When VBeB4 (space group Pmma) is calculated with r2SCAN, the density is 3.65 g/cm³, the cohesive energy is 5.80 eV/atom and the states at Fermi level is 0.14 per eV per atom.

When Ba5Sb2O2 (space group P4/mmm) is calculated with r2SCAN, the density is 5.27 g/cm³ and the cohesive energy is 4.30 eV/atom.

We ran r2SCAN on europium iron arsenide (EuFe2As2) (space group I4/mmm) and found that its density is 7.19 g/cm³, its cohesive energy is 4.10 eV/atom and its states at Fermi level is 0.228 per eV per atom.

We ran r2SCAN on PdHf2S6 (space group P-3m1) and found that its density is 5.41 g/cm³, its energy above competing phases is 43 meV/atom and its cohesive energy is 5.11 eV/atom.

When Cr3Mo (space group Fm-3m) is calculated with PET-OMAD-S (machine-learned potential), the volume is 12.2 Å³ per atom.

As measured, unstrained Ti (P63/mmc) has a volume of 17.66 Å³/atom (diffraction). When titanium (Ti) (space group P6/mmm) (uniaxial [1-100] strain of +0.5%) is calculated with PBEsol, the volume is 16.5 Å³ per atom.

We ran r2SCAN+rVV10 on Ba2PtTe (space group R-3m) and found that its density is 6.66 g/cm³ and its cohesive energy is 4.63 eV/atom.

We ran r2SCAN on LuTl (space group Pm-3m) and found that its volume is 25.5 Å³ per atom.